First-principles data

r2SCAN run on MgIrGe (space group P-62m) finished: mean atomic volume = 16 A^3/atom
HSE06 run on ordered Mg0.25Cd0.75Se (space group P-43m, no. 215) finished: mean atomic volume = 28 A^3/atom
PBEsol run on CdPt5 (space group Cmmm, no. 65) finished: mean atomic volume = 16 A^3/atom
r2SCAN run on Ta5Mn6Al (space group Immm) finished: mean atomic volume = 14 A^3/atom
r2SCAN run on Co3V (space group P63/mmc, no. 194) finished: mean atomic volume = 11 A^3/atom; vs observed: Co3V (P6/mmm): volume = 11.21 Å³/atom (diffraction)
r2SCAN run on ScFrS2 (space group P63/mmc, no. 194) finished: mean atomic volume = 27 A^3/atom
r2SCAN run on CaRhF6 (space group C2/m) finished: mean atomic volume = 16 A^3/atom
PBEsol run on LaLuS3 (space group Pnma) finished: mean atomic volume = 23 A^3/atom
r2SCAN run on Y6O5F8 (space group P21/c) finished: mean atomic volume = 13 A^3/atom
r²SCAN+rVV10 run on ZnSnSbP (space group I-42d), random alloy finished: mean atomic volume = 26 A^3/atom
SCAN+rVV10 run on cubic BAs (space group F-43m) finished: mean atomic volume = 14 A^3/atom; vs observed: volume = 13.63 Å³/atom (diffraction)
PET-MAD-S 1.6+D3(BJ) (machine-learned potential) run on GaSF (space group R3m) finished: mean atomic volume = 19 A^3/atom
r2SCAN run on BiEr2Te (space group R-3m, no. 166) (remark: doubtful: the cell isn't fully relaxed) finished: mean atomic volume = 32 A^3/atom
HSE06 run on PdTa4 (space group I4/m, no. 87) finished: mean atomic volume = 17 A^3/atom
HSE06 run on Ti3ZrBa4O12 (space group I4mm, no. 107) finished: mean atomic volume = 13 A^3/atom
r²SCAN+rVV10 run on AuBi8AsCl9 (space group P21/c, no. 14) finished: mean atomic volume = 28 A^3/atom